{"formula": "fluorite-type strontium chloride", "xc": "r2SCAN", "ρ [g/cm³]": 3.08, "E_hull (compound itself excluded from the hull) [meV/atom]": -270, "cohesive energy (E_coh) [eV atom⁻¹]": 4.32, "measured": "density 3.052 g/cm³ (cubic, 298 K), cohesive energy 4.23 eV per atom (heats of formation)"}
{"formula": "tungsten ditelluride", "sg": "P-6m2, hexagonal", "xc": "GW (G₀W₀@r²SCAN)", "theoretical direct band gap [eV]": 1.34, "VBM quasiparticle weight Z": 0.74, "CBM quasiparticle weight Z": 0.76, "theoretical band gap with SOC [eV]": 1.00, "theoretical lowest direct energy gap with spin–orbit effects [eV]": 1.06, "measured": "WTe2 (1T' monolayer, Pmn21): band gap 0.06 eV (monolayer, film, ARPES)"}
{"formula": "HgBiTlTe3", "sg": "Cmcm, orthorhombic", "xc": "r²SCAN+rVV10", "mean atoms-in-molecules (AIM) charge on Tl [e]": 0.51, "mean atoms-in-molecules (AIM) charge on Bi [e]": 0.84, "mean atoms-in-molecules (AIM) charge on Hg [e]": 0.07, "mean atoms-in-molecules (AIM) charge on Te [e]": -0.47}
{"formula": "holmium", "sg": "Fm-3m, cubic", "xc": "r2SCAN", "electron count per formula unit in the interstitial region": 0.02}
{"formula": "InRu5Sc4", "sg": "P4/mmm, tetragonal", "xc": "r2SCAN", "λ at the reflectance dip [nm]": 610, "reflectance at the dip minimum [%]": 34}
{"formula": "Be2Mo2C3", "sg": "R-3m, rhombohedral", "xc": "r2SCAN", "formation energy per atom [eV atom⁻¹]": -0.01}
{"formula": "PbBa3O4", "sg": "C2/m, monoclinic", "xc": "r2SCAN", "energy above the ground-state hull [meV/atom]": 16, "cohesive energy (E_coh) [eV atom⁻¹]": 4.95, "ρ [g/cm³]": 6.81, "spin-orbit-corrected formation energy per atom [eV atom⁻¹]": -2.388}
{"formula": "ZnTi2N", "sg": "P63/mmc, hexagonal", "case": "+2% biaxial strain in the (0001) plane, other dimensions held", "xc": "BEEF-vdW", "DOS within ~0.2 eV of EF [states/eV per atom]": 0.517, "elastic strain energy [meV/atom]": 10.72, "average of the two in-plane principal stresses (tension taken as positive) [GPa]": 6.479}
{"formula": "Hg3MnO2F6", "sg": "P-3m1", "xc": "r²SCAN+U+rVV10", "5d orbital population per Hg atom (occupied states)": 9.8, "DOS-weighted average of E − E_VBM over occupied Hg 5d states [eV]": -4.39, "3d orbital population per Mn atom (occupied states)": 4.6, "DOS-weighted average of E − E_VBM over occupied Mn 3d states [eV]": -4.20, "2p orbital population per O atom (occupied states)": 5.1, "DOS-weighted average of E − E_VBM over occupied O 2p states [eV]": -2.50}
{"formula": "In3Pt", "sg": "Pnma, orthorhombic", "xc": "r2SCAN", "DOS at EF with SOC [per eV per atom]": 0.29}
{"formula": "stannite ZnCu2SiTe4", "xc": "DD-r²SCANH with spin-orbit coupling", "theoretical band-gap energy [eV]": 0.78, "measured": "band gap 1.47 eV (tetragonal)"}
{"formula": "AmRbO3", "sg": "Pm-3m, cubic", "xc": "r²SCAN shifted to the HSE06 gap", "linear absorption coefficient (direct transitions, 589 nm) [per μm]": 0.00, "ideal solar cell efficiency for a 0.5 μm thick absorber with direct absorption only [%]": 11.6}
{"formula": "silver(111)/TaN-terminated ditantalum nitride (−12−11) interface", "xc": "r²SCAN+rVV10", "separation work [J m⁻²]": 2.51, "work of adhesion (capped at twice the metal surface energy) [J m⁻²]": 2.48, "contact angle [°]": 0, "equilibrium interfacial distance d0 [Å]": 2.36}
{"formula": "zircon-type hafnium silicate", "case": "oxygen–silicon divacancy (VO–VSi)", "xc": "r2SCAN", "remark": "the host may rearrange around v_O–v_Si(-4); v_O–v_Si(-4) may not be converged; v_O–v_Si can rearrange into a lower defect; v_Si(-4) may not be converged; v_Si can rearrange into a lower defect", "complex binding energy (energy released on pairing) for V_O[0] + V_Si[4−] -> (V_O–V_Si)[4−] [eV]": -0.40}
{"formula": "LaSO", "sg": "I4/mmm, tetragonal", "xc": "r2SCAN", "theoretical band-gap energy [eV]": 2.25, "measured": "LaSO (Cmce): band gap 2.56 eV (powder, diffuse reflectance)"}
{"formula": "CoCaN", "sg": "P42/mmc, tetragonal", "xc": "r²SCAN + SOC", "m_orb(Co) for M ∥ c [μB]": 0.066, "local orbital moment on Co for spin quantisation along the a axis [μB]": 0.043}
{"formula": "Y4ZrSi", "sg": "Cm", "xc": "r2SCAN", "highest magnetic moment on any atom [μB]": 0.60, "saturation magnetisation μ_0M_s [T]": 0.03, "abs((N_↑ − N_↓)/(N_↑ + N_↓)) at EF [%]": 6, "ferromagnetic stabilization energy relative to the lowest competing magnetic order [meV per magnetic atom]": -18}
{"formula": "junction between In0.5625Al0.4375P and germanium (substrate: Ge(110))", "xc": "HSE06 + SOC", "valence band offset of In0.5625Al0.4375P with respect to Ge [eV]": -1.249, "theoretical band gap Eg of In0.5625Al0.4375P [eV]": 2.101, "theoretical band gap Eg of Ge [eV]": 0.716}
{"formula": "LiZnPS4", "sg": "I-4", "xc": "r2SCAN", "B0 [GPa]": 34}
{"formula": "RhAg2KCl8", "sg": "P-1, triclinic", "xc": "HSE06", "theoretical direct band gap [eV]": 0.98}
{"formula": "Al2InCl8", "sg": "C2/m, monoclinic", "xc": "r²SCAN+rVV10 shifted to the HSE06 gap", "refractive index n along [010] at λ = 589 nm": 1.73, "n (E ∥ a, λ = 589 nm)": 1.74, "refractive index at 589 nm normal to the ab plane": 1.82}
{"formula": "Li12Na3CsGe4O16", "sg": "I4/m, tetragonal", "xc": "r2SCAN", "C11 [GPa]": 106, "C12 [GPa]": 51.8, "C13 [GPa]": 50.4, "C33 [GPa]": 129, "C44 [GPa]": 39.1, "C66 [GPa]": 46.8}
{"formula": "BeCd3S4", "sg": "I-42m", "xc": "GW (G₀W₀@r²SCAN)", "theoretical band-gap energy [eV]": 2.96}
{"formula": "PbS", "sg": "P21/m", "xc": "r²SCAN+rVV10", "mean atomic volume [Å3/atom]": 29.1, "measured": "PbS (Fm-3m): volume 26.06 Å³/atom (250 K, diffraction)"}